BaNd₂Sc₂O₇ (P4₂/mnm)
functional: DFT (r2SCAN)
remark: 4f levels left out
E above hull: 0.0 meV atom⁻¹
theoretical density: 6.08 g/cm³

RbGaH₂AsO₄F₃ (C2/c), p-type conduction
functional: HSE06+SOC
remark: The holes are so heavy that they may hop rather than move in bands, which the calculation assumes
Seebeck coefficient S at T = 300 K and doping concentration 1e+18 cm⁻³: 784 uV/K
Seebeck coefficient S at T = 300 K and doping concentration 1e+19 cm⁻³: 586 uV/K
Seebeck coefficient S at T = 300 K and doping concentration 1e+20 cm⁻³: 387 uV/K
Seebeck coefficient S at T = 300 K and doping concentration 1e+21 cm⁻³: 189 uV/K

MgSnN2 (I-42d)
functional: DFT (r2SCAN)
hole effective mass m_h* harmonically averaged over directions: 0.429 mₑ

Ca₂NbVO₆ (P2₁/c)
functional: r²SCAN+U
K/μ: 1.83
speed of longitudinal sound waves: 8.19 km s⁻¹
S-wave velocity V_S: 4.60 km s⁻¹
mean sound speed: 5.12 km s⁻¹
characteristic Debye temperature Θ: 673 K
minimum lattice contribution to the thermal conductivity: 1.9 W m-1 K-1

Y₂Au₂Al (P4/mbm)
functional: DFT (r2SCAN)
plasma frequency: 4.36 eV
square root of the mean-square Fermi velocity: 5.07 ×10⁵ m/s
ρ_0λ product: 14.2 ×10⁻¹⁶ Ω m²
plasma frequency along the direction where it is lowest: 3.67 eV
largest intraband plasma frequency: 5.48 eV
ρ × λ (best axis): 8.56 ×10⁻¹⁶ Ω m²

LiI (Fm-3m)
functional: HSE06+D3
heat of formation: -1.38 eV per atom
experiment: formation enthalpy = -270.08 kJ/mol (single crystal, 298.15 K, solution calorimetry)

GeTa₂O₆ (Cc), titanium-on-tantalum substitution (Ti_{Ta}), Wyckoff site 4a, (x, y, z) = (0.16, 0.25, 0.37), atomic chemical potentials minimizing the defect formation energy
functional: r²SCAN with HSE06 band edges
formation energy in the +1 charge state with the Fermi level at the valence band maximum: 0.99 eV
formation energy in the 0 charge state with the Fermi level at the valence band maximum: 1.14 eV
formation energy in the -1 charge state with the Fermi level at the valence band maximum: 2.08 eV
formation energy in the -2 charge state with the Fermi level at the valence band maximum: 4.86 eV

a-Hf₁₂.₅Al₂₅O₆₂.₅, iodine-on-oxygen substitution (I_{O})
functional: hybrid DFT (HSE06)
remark: this method missed its lab check; a learned potential made the glass
σ[ε_vert(-1→0) − E_VBM] over sites: 0.76 eV

TlCdCrF₆ (Imma)
functional: r²SCAN+U
m_e*: 2.30 mₑ

Sn3PS4F3 (R3)
functional: DFT (r2SCAN)
remark: without LO-TO splitting
maximum zone-center phonon frequency (no LO-TO splitting): 539 1/cm

La₆In₅Sb (Immm)
functional: DFT (r2SCAN)
absorption cross section per particle volume (C_abs/V) for a small sphere immersed in water, 400 to 700 nm: 19 μm²/μm³
absorption cross section per particle volume (C_abs/V) for a small sphere immersed in water, 700 to 1350 nm: 5.4 μm²/μm³

TiHfV₂N₄ (P3m1)
functional: PET-OMat-S (machine-learned potential)
second-order elastic constant C44: 98.16 GPa
Hill-averaged Poisson ratio: 0.339

C₁₁H₈Cl₂N₂OS (P1̄)
functional: r²SCAN+rVV10
pressure derivative of the band gap: -132 meV/GPa
theoretical ∂E_g/∂(ln V): 1.35 eV
theoretical rate of change of the minimum vertical gap with the natural logarithm of volume: 1.37 eV
bulk modulus under hydrostatic loading: 10.2 GPa

Co2Ga2Ge (P-3m1), (10-10) surface, 6.8 Å film
functional: WC
remark: doubtful: it includes the strain energy of another functional's geometry
surface energy: 1.92 J/m^2

Mg30MnFeO32 (Pmmm)
functional: r²SCAN+U
1D u_rms(Mg) at 0 K: 0.047 angstrom
1D u_rms(Mn) at 0 K: 0.039 angstrom
1D u_rms(Fe) at 0 K: 0.038 angstrom
1D u_rms(O) at 0 K: 0.051 angstrom

Tl2InSbBr6 (R3)
functional: r²SCAN+rVV10
m_e*: 1.30 mₑ

YPt3P (P4mm)
functional: optB86b-vdW
wavenumber of the lowest-lying optical phonon at the Brillouin zone centre (negative if imaginary): 74.01 1/cm

La₅Cu (P4/mmm)
functional: DFT (r2SCAN)
R(450 nm): 66 %
R(550 nm): 63 %
R(633 nm): 62 %
R(650 nm): 63 %

Ni₂CuGe₄ (R3̄m)
functional: DFT (r2SCAN)
heat of formation: -0.09 eV per atom

Ca3Ga2N4 (C2/c)
functional: Boltzmann equation in r²SCAN
relative coherence contribution to the lattice thermal conductivity at 300 K (BTE, r2SCAN): 11.40 %
κ_L anisotropy (max/min) at 300 K from the r²SCAN phonon BTE: 1.42
κ_lat along the lowest-conductivity axis (T = 300 K, BTE, r²SCAN): 4.05 W m-1 K-1
⟨Γ/ω⟩ (phonon BTE, r2SCAN, 300 K): 2.33 %
average κ_L (r2SCAN, 300 K): 4.73 W m-1 K-1

A15 V₃Ge
functional: r²SCAN+rVV10
elongation of the equilibrium crystal shape: 1
flatness of the Wulff polyhedron: 1
weighted surface energy of the Wulff shape: 2.558 J/m^2
formation energy E_f of 5 nm NPs: -0.145 eV per atom
sphericity (Wulff construction): 0.98

Au₃Sn₂Bi (P2₁/m)
functional: TM
remark: doubtful: it includes the strain energy of another functional's geometry
heat of formation: -0.05 eV per atom

CsNa2PSe4 (I-42m)
functional: r²SCAN+rVV10
average volume per atom: 30.3 Å3/atom

AgCdInS3 (Cm), (100) surface
functional: r²SCAN+rVV10
remark: may be polar
surface energy: 0.66 J/m^2

Fe₂Ni₃Cu (Cmmm)
functional: phonons alone in PBEsol, with the spins held in order, at 300 K
intrinsic (phonon-limited) resistivity ρ at 300 K: 3.65 μΩ·cm
phonon-limited electron mean free path at 300 K: 45.0 nm

orthorhombic FeAl₃Si₂(001) deposited on cubic Y₂C₃(100)
functional: r²SCAN+rVV10
separation work: 2.27 J/m^2
shortest film–substrate distance: 2.08 angstrom
work function of the film minus that of the substrate: 1.79 eV

GdAgGe (P6̄2m)
functional: hybrid DFT (HSE06)
cell parameter a: 7.201 angstrom
c-axis lattice parameter: 4.264 angstrom
experiment: a = 7.154, c = 4.237 Å (single crystal, single-crystal X-ray diffraction)

MnCu₂Al₃ (P4/mmm)
functional: DFT (r2SCAN)
width of the hyperbolic region: 0.00 eV
mean imaginary part of the interband dielectric function from 800 to 2500 nm: 40

C12H30N8O6Pt (P-1)
functional: r²SCAN+rVV10
average Pt Bader charge: 0.77 e
average C Bader charge: 0.68 e
average O Bader charge: -1.27 e
average N Bader charge: -1.24 e
average H Bader charge: 0.29 e

LiNbO3-type MnTiO₃, evaluated at temperature T = 300 K
functional: r²SCAN+U
ω at 50% κ_ph accumulation (100 nm grains): 107 1/cm
ω at 90% κ_ph accumulation (100 nm grains): 282 1/cm

TaCoB4 (P6/mmm)
functional: DFT (r2SCAN)
worst-axis resistivity scaling figure of merit ρ_0 × λ: 31.6 ×10⁻¹⁶ Ω m²

Ba2PaAs3 (C2/m)
functional: r²SCAN+rVV10
heat of formation: -1.38 eV per atom